Li2CN2 (I4/mmm) | r2SCAN, of the electrons alone, at long wavelengths | refractive index: 1.620 | birefringence magnitude: 0.413
CaNbVO6 (P1) | PBEsol, of the electrons alone | refractive index: 2.177 | birefringence magnitude: 0.319
LuTiNbO6 (R3) | r2SCAN, of the electrons alone, at long wavelengths | refractive index: 2.096 | birefringence magnitude: 0.240
K2PtSe2 (Immm) | r2SCAN, of the electrons alone, at long wavelengths | refractive index: 2.346 | birefringence magnitude: 0.956
Ca2ZnN2 (I4/mmm) | r2SCAN, of the electrons alone, at long wavelengths | refractive index: 2.394 | birefringence magnitude: 0.401
KScS2 (R-3m) | r2SCAN, of the electrons alone, at long wavelengths | refractive index: 2.260 | birefringence magnitude: 0.365
Ca(IO3)2 (P21) | r2SCAN, of the electrons alone, at long wavelengths | refractive index: 1.804 | birefringence magnitude: 0.169; vs experiment: Ca(IO3)2 (lautarite, P21/c): refractive index = 1.84 (at 589 nm)
RbBiSbF7 (Pmn21) | r2SCAN, of the electrons alone, at long wavelengths | refractive index: 1.617 | birefringence magnitude: 0.092
PbZn(SCN)4 (C2) | r2SCAN, of the electrons alone, at long wavelengths | refractive index: 1.853 | birefringence magnitude: 0.361
NaNbWO6 (R3) | r2SCAN, of the electrons alone, at long wavelengths | refractive index: 2.244 | birefringence magnitude: 0.107
CuScSeS (P3m1) | r2SCAN, of the electrons alone, at long wavelengths | refractive index: 3.140 | birefringence magnitude: 0.082
K3Na(SO4)2 (P-3m1) | r2SCAN, of the electrons alone, at long wavelengths | refractive index: 1.508 | birefringence magnitude: 0.013; vs experiment: refractive index = 1.499 (powder, at 589 nm, along c, grain immersion), size of the birefringence = 0.006 (glaserite)
PbHfF6 (Cmme) | r2SCAN, of the electrons alone | refractive index: 1.684 | birefringence magnitude: 0.019
CsIBr2 (R-3m) | r2SCAN, of the electrons alone, at long wavelengths | refractive index: 1.879 | birefringence magnitude: 0.586
α-GaPO4 (P3121) | r2SCAN, of the electrons alone, at long wavelengths | refractive index: 1.613 | birefringence magnitude: 0.018; vs experiment: refractive index = 1.603 (quartz type, at 589 nm)
K3Al2V3O12 (Ia-3d) | r2SCAN, of the electrons alone, at long wavelengths | refractive index: 1.880 | birefringence magnitude: 0.000
K2Ca3Si3O10 (C2/c) | r2SCAN, of the electrons alone, at long wavelengths | refractive index: 1.680 | birefringence magnitude: 0.006
Li3BeAsS (P4/nmm) | r2SCAN, of the electrons alone, at long wavelengths | refractive index: 2.421 | birefringence magnitude: 0.269
NaTe2O6 (P2) | r2SCAN, of the electrons alone, at long wavelengths | refractive index: 1.890 | birefringence magnitude: 0.447
Na2TlBi (Fm-3m) | r2SCAN, of the electrons alone | refractive index: 6.382 | birefringence magnitude: 0.000
Na2Be(CN2)2 (Pn-3m) | PBEsol, of the electrons alone, at long wavelengths | refractive index: 1.644 | birefringence magnitude: 0.000
BiO(IO3) (Pca21) | r2SCAN, of the electrons alone, at long wavelengths | refractive index: 2.279 | birefringence magnitude: 0.115
Cs3LaI4Br2 (P-4) | r2SCAN, of the electrons alone, at long wavelengths | refractive index: 1.769 | birefringence magnitude: 0.026
GeTaN3 (C2/m) | r2SCAN, of the electrons alone, at long wavelengths | refractive index: 2.874 | birefringence magnitude: 0.394